DFT results

[r²SCAN] PtIrHf [Cmcm, #63]: interband imaginary permittivity ε″ at 3 eV = 20, interband imaginary permittivity ε″ at 5 eV = 15
[r²SCAN] Y6PSe2S3 [C2/m, #12]: second-order elastic constant C11 = 150 GPa, second-order elastic constant C12 = 49.4 GPa, second-order elastic constant C13 = 67.5 GPa, second-order elastic constant C22 = 148 GPa, second-order elastic constant C23 = 68.9 GPa, second-order elastic constant C33 = 137 GPa
[a dielectric-dependent hybrid + spin-orbit coupling] junction between β-Al0.5In0.25Ga1.25O3 and β-(AlxGa1−x)2O3 (x = 0.375) on a (010) β-Al0.75Ga1.25O3 substrate (remark: this method failed a lab check: barrier for holes): band offset VBM(β-Al0.5In0.25Ga1.25O3) − VBM(β-Al0.75Ga1.25O3) = 0.111 eV
[r²SCAN] TaRu2Zn [P4/mmm]: average Bader charge of Ta = 1.40 e, average Bader charge of Ru = -0.83 e, average Bader charge of Zn = 0.25 e
[r2SCAN+rVV10] hexagonal NbB2(10-11)/tetragonal BaCu2O2(101): d_min (film–substrate) = 1.85 Å, interfacial dipole = 3.08 eV
[r2SCAN with HSE06 band edges] polar orthorhombic zirconia, P_Zr (remark: further charges may be stable): no-phonon line energy for hole trapping by the defect in charge state -1 = 2.97 eV, structural relaxation energy after a defect of charge -1 captures a hole = 1.24 eV, average vibrational quantum for hole capture by a center of charge -1 = 72 meV, Huang–Rhys factor (lower bound) for hole capture in the -1 charge state = 17.2, classical barrier for nonradiative hole capture in charge state -1 = 0.61 eV, luminescence band maximum for radiative capture of a hole by the defect with charge -1 = 1.73 eV
[HSE06 + spin-orbit coupling] orthorhombic silicon diselenide, p-type conduction: thermoelectric power (TEP) at 600 K with doping of 1e+18 per cubic centimetre = 693 uV/K, thermoelectric power (TEP) at 600 K with doping of 1e+19 per cubic centimetre = 495 uV/K, thermoelectric power (TEP) at 600 K with doping of 1e+20 per cubic centimetre = 299 uV/K, thermoelectric power (TEP) at 600 K with doping of 1e+21 per cubic centimetre = 118 uV/K
[r²SCAN] ZrCaSi2O7 [C2, #5], neutral V_Si, Si-rich: Δμ_tot = 0.0 μ_B
[r²SCAN] Rh2O3(II)-type gallium oxide: root-mean-square displacement of Ga along one axis at 0 K = 0.035 Å, root-mean-square displacement of O along one axis at 0 K = 0.050 Å
[PET-OMAD-S (machine-learned potential)] TiHf2C3 [P-3m1, #164], neutral V_Hf (site 2 of 2), 48-atom cell, from the pure elements (remark: doubtful: the cell's symmetry or starting geometry may have kept it from a lower structure): defect formation energy = 9.51 eV
[MACE-MPA-0 (machine-learned potential)] VTi2HfN4 [P3m1, #156]: C44 = 117.0 GPa, Hill-averaged Poisson ratio = 0.255, isotropic aggregate VP = 7.532 km s⁻¹, S-wave velocity of the polycrystalline material = 4.317 km s⁻¹, Debye temperature from elastic wave velocities = 666.5 K
[r²SCAN] InCu4Sc [F-43m, #216]: average Bader charge of Sc = 1.57 e, average Bader charge of Cu = -0.38 e, average Bader charge of In = -0.07 e
[r2SCAN+rVV10] C14H8CuF4N4O4 [P-1, #2]: net magnetic moment μ = 0.03 μB per atom
[r2SCAN+rVV10 with HSE06 band edges] HgMg2Se3 [Cc, #9], Se_Hg, in the growth that favours it most (remark: further charges may be stable): energy of formation for net charge +2 with the electron chemical potential at the VBM = 0.60 eV, energy of formation for net charge +1 with the electron chemical potential at the VBM = 0.97 eV, energy of formation for net charge 0 with the electron chemical potential at the VBM = 1.64 eV, energy of formation for net charge -1 with the electron chemical potential at the VBM = 3.45 eV, energy of formation for net charge -2 with the electron chemical potential at the VBM = 5.22 eV
[r²SCAN] SnAlAu [P4/nmm, #129], 119Sn Mössbauer parameters: Sn isomer shift relative to CaSnO3 or SnO2 = 2.39 mm/s, Mössbauer quadrupole splitting of tin = 0.35 mm/s, electric field gradient Vzz at Sn = -4.25 ×10²¹ V/m², Sn quadrupolar asymmetry parameter ηQ = 0.00
[r²SCAN] Hf2CN(10-14) surface [R-3m, #166]: adsorption energy of the undissociated H2 molecule with the r²SCAN meta-GGA = -0.14 eV
[r²SCAN] La3SeS2 [P-3m1]: c-axis resistivity scaling figure of merit (ρ0λ) = 14.34 10⁻¹⁶ Ω m²
[Boltzmann equation in r2SCAN] InHgCuTe3 [Cm, #8] (remark: without scattering by electrons): κph anisotropy ratio (max/min, 300 K, r2SCAN-BTE) = 1.34, lattice thermal conductivity along the least conductive direction at 300 K (BTE, r2SCAN) = 1.43 W/(m·K), direction-averaged lattice contribution to the thermal conductivity at 300 K from Boltzmann transport theory at the r2SCAN level = 1.68 W/(m·K)
[r2SCAN+rVV10 shifted to the HSE06 gap] ZnTlSbCl6 [P312, #149]: ordinary refractive index at 589 nm = 2.11, index of refraction for c-polarized light (589 nm) = 2.09
[HSE06] Cd2BiSbO6 [R3, #146]: calculated Eg^dir = 3.61 eV, bandgap calculated with spin–orbit coupling (SOC) = 3.04 eV, calculated Eg^dir (with SOC) = 3.41 eV
[r2SCAN+rVV10] BiK18P5 [Cm, #8]: formation enthalpy = -0.38 eV/atom
[r2SCAN+rVV10] HgK2Cs2As2 [R-3m, #166]: Cs 5p orbital occupancy per atom = 6.0, Cs 5p-band center vs. VBM (occupied states) = -9.46 eV, K 3p orbital occupancy per atom = 6.0, K 3p-band center vs. VBM (occupied states) = -14.85 eV, Hg 5d orbital occupancy per atom = 9.9, Hg 5d-band center vs. VBM (occupied states) = -7.11 eV
[HSE06] AgCuZnGeTe4 [I-4]: lowest optical phonon frequency at Γ (imaginary shown as negative) = 43.52 cm⁻¹
[r²SCAN] AgPd2Ca3 [P4/mmm, #123]: resistivity–mean free path product along the worst axis = 21.0 ×10⁻¹⁶ Ω m²
[r2SCAN+SOC] Nb2ScLuSi2 [Pmma, #51] (remark: doubtful: it includes the strain energy of another functional's geometry): ΔE vs. P4mm order = 1.268 meV atom⁻¹
[r²SCAN] Ga3Co2La3 [C2/m, #12]: electric field gradient Vzz at Co = 10.1 ×10²¹ V/m², Co quadrupolar asymmetry parameter ηQ = 0.25, magnitude of the Co quadrupole coupling constant = 102 MHz, highest ν_NQR(Co) = 21.8 MHz
[r2SCAN+rVV10 with HSE06 band edges] CdAg2GeTe2Se2 [C2, #5], F_Se, in the growth that favours it most: defect formation energy with EF halfway between the VBM and CBM = 1.21 eV
[PBEsol] BaRbAs [P-62m, #189], on the lattice of KBaAs: nearest-neighbor distance averaged over all atoms = 3.300 Å, ⟨dNN⟩ (Rb site, 12-fold coordination) = 3.617 Å
[r2SCAN + spin-orbit coupling] potassium hexaiodotellurate [P2_1/c, #14]: SOC-corrected r2SCAN band gap = 1.58 eV; vs experiment: optical gap = 1.38 eV (optical)
[r2SCAN shifted to the HSE06 gap + spin-orbit coupling] PbAgSbS3 [P2_1/c, #14]: refractive index for 589 nm light polarised at an angle of 11° to the a-axis = 3.82, refractive index at 14° from [001] at a wavelength of 589 nm = 4.11, refractive index n along [010] at λ = 589 nm = 4.25
[r2SCAN with HSE06 band edges] cubic zirconium tungstate [P2_13, #198], Mn_Zr (remark: further charges may be stable): no-phonon line energy for hole trapping by the defect in charge state -1 = 2.82 eV, structural relaxation energy after a defect of charge -1 captures a hole = 1.11 eV, average vibrational quantum for hole capture by a center of charge -1 = 77 meV, classical barrier for nonradiative hole capture in charge state -1 = 0.66 eV, luminescence band maximum for radiative capture of a hole by the defect with charge -1 = 1.71 eV, full width at half maximum of the emission band at 300 K for hole capture at charge -1 = 0.72 eV
[r²SCAN] AgNi3Sr2Sb4 [P-4m2, #115]: Ni 3d orbital occupancy per atom = 9.0, Ni 3d-band center vs. EF (occupied states) = -1.69 eV, Ag 4d orbital occupancy per atom = 9.8, Ag 4d-band center vs. EF (occupied states) = -5.38 eV, Sb 5s orbital occupancy per atom = 1.7, Sb 5s-band center vs. EF (occupied states) = -9.72 eV